First-principles data

We ran r2SCAN on Sn3AuPt4Sr2 (P-4m2) and found that its V/N is 22.8 A^3/atom.
When VRhSn (F-43m) is calculated with HSE06, the theoretical minimum vertical gap between the valence and conduction bands is 1.67 eV, the theoretical band gap including spin-orbit coupling is 1.28 eV and the theoretical Eg^dir (with SOC) is 1.53 eV.
When Ga3Pd2 (P-3m1) is calculated with rMS-RPBEl, the D(E) averaged from about 0.2 eV below to about 0.2 eV above EF is 0.278 states/eV per atom.
We ran r2SCAN+U on MnTiS3O12 (R3c) and found that its critical temperature for antiferromagnetic order is 5.2 K, its TMF is 7.2 K, its Curie–Weiss temperature is -6.8 K, its bandwidth of spin-wave excitations is 0.75 meV and its maximum spin wave speed c_max is 0.45 km s⁻¹.
When Bi3O4Br (P4/mmm) is calculated with BEEF-vdW, the V/N is 19.1 A^3/atom. Experiment gives Bi3O4Br (Pnna) a volume of 19.23 Å³/atom (diffraction).
When Ag2CaSiSSe3 (Cm) is calculated with BEEF-vdW, the enthalpy of formation is -0.72 eV per atom.
We ran r2SCAN+D4 on Hf3C2Te2 (R-3m) and found that its shear modulus G is 35 GPa and its Young's modulus of elasticity is 89 GPa.
When PuRb2O2Br4 (C2/m) is calculated with HSE06, the theoretical minimum vertical gap between the valence and conduction bands is 2.27 eV.
We ran r2SCAN on Mg3SiO4F2 (Pnma) and found that its compression modulus is 122 GPa.
We ran r2SCAN+rVV10 on RuAgRbCl6 (C2) and found that its Rb 4p electron count per atom (filled states) is 6.0, its centre of gravity of the occupied Rb 4p states with respect to the top of the valence band is -9.90 eV, its Ag 4d electron count per atom (filled states) is 9.9, its centre of gravity of the occupied Ag 4d states with respect to the top of the valence band is -2.16 eV, its Ru 4d electron count per atom (filled states) is 6.3 and its centre of gravity of the occupied Ru 4d states with respect to the top of the valence band is -3.41 eV.
We ran r2SCAN on eta-Ni2Ti4N and found that its shear modulus G is 96.3 GPa, its Young's modulus of elasticity is 248 GPa, its Poisson's ratio is 0.29, its ρ is 6.02 g/cm³, its bulk modulus is 195 GPa and its universal anisotropy index A^U is 0.03.
We ran r2SCAN on CsPrC2O6 (P-1) and found that its Cs 5p electron count per atom (filled states) is 6.0, its centre of gravity of the occupied Cs 5p states with respect to the top of the valence band is -6.22 eV, its Pr 5d electron count per atom (filled states) is 1.1, its centre of gravity of the occupied Pr 5d states with respect to the top of the valence band is -3.49 eV, its C 2p electron count per atom (filled states) is 1.4 and its centre of gravity of the occupied C 2p states with respect to the top of the valence band is -5.67 eV.
We ran r2SCAN on GaPtTm (Pnma) and found that its compression modulus is 130 GPa.
When HoTlGeCl6 (P312) is calculated with r2SCAN+rVV10, the shortest Ho–Cl distance is 2.62 Å, the shortest Ge–Cl distance is 2.66 Å and the shortest Tl–Cl distance is 3.15 Å.
When body-centered tetragonal indium(101) on a fcc palladium(111) substrate, fit 2 is calculated with r2SCAN+rVV10, the interfacial work of separation is 3.27 J m⁻², the minimum distance across the interface d_min is 2.55 Å and the ΔΦ (In relative to Pd) is -1.35 eV.
When CrCu3Li4O8 (R-3m) is calculated with r2SCAN shifted to the HSE06 gap, the no(589 nm) is 4.09 and the n (E ∥ c, λ = 589 nm) is 2.44.
When Pb5SnPt6 (R32) (-2.25% biaxial strain in the (0001) plane) is calculated with r2SCAN+SOC, the V/N is 21.2 A^3/atom.
When orthorhombic potassium trisulfide (010) on a monoclinic tantalum oxynitride (100) substrate is calculated with r2SCAN+rVV10, the interfacial work of separation is 0.816 J m⁻², the minimum distance across the interface d_min is 2.53 Å and the dipole-induced potential shift at the interface is -1.38 eV.
When CaHF (P4/nmm) is calculated with HSE06, the theoretical smallest direct gap is 3.827 eV.
When TaNbMoP3 (R3) is calculated with HSE06, the V/N is 15.1 A^3/atom.
When BaCo3V2O8(OH)2 (R-3m) is calculated with r2SCAN+U and HSE06, the frequency of the strongest IR mode is 3127 cm⁻¹, the highest infrared intensity among the vibrational modes is 8159 km/mol, the total infrared intensity is 19467 km/mol and the maximum polar-mode LO frequency ωLO is 3209 cm⁻¹.
We ran r2SCAN on ordered Sr0.5Ca0.5La7 (P4/mmm) and found that its mean Bader effective charge QB of Sr is 0.92 e, its mean Bader effective charge QB of Ca is 1.04 e and its mean Bader effective charge QB of La is -0.14 e.
We ran r2SCAN on B2 ScIr (Pm-3m) and found that its shear modulus G is 84.0 GPa, its Young's modulus of elasticity is 218 GPa, its Poisson's ratio is 0.30, its ρ is 11.9 g/cm³, its bulk modulus is 181 GPa and its universal anisotropy index A^U is 0.05.
When Bi3YSe6 (P21/m) is calculated with r2SCAN+rVV10, the B/G ratio is 2.64, the longitudinal sound velocity vL is 2.97 km s⁻¹, the transverse wave speed cT is 1.49 km s⁻¹, the average sound velocity is 1.67 km s⁻¹, the Debye temperature (ΘD) is 163 K and the minimal lattice thermal conductivity (k_min) is 0.36 W/m·K.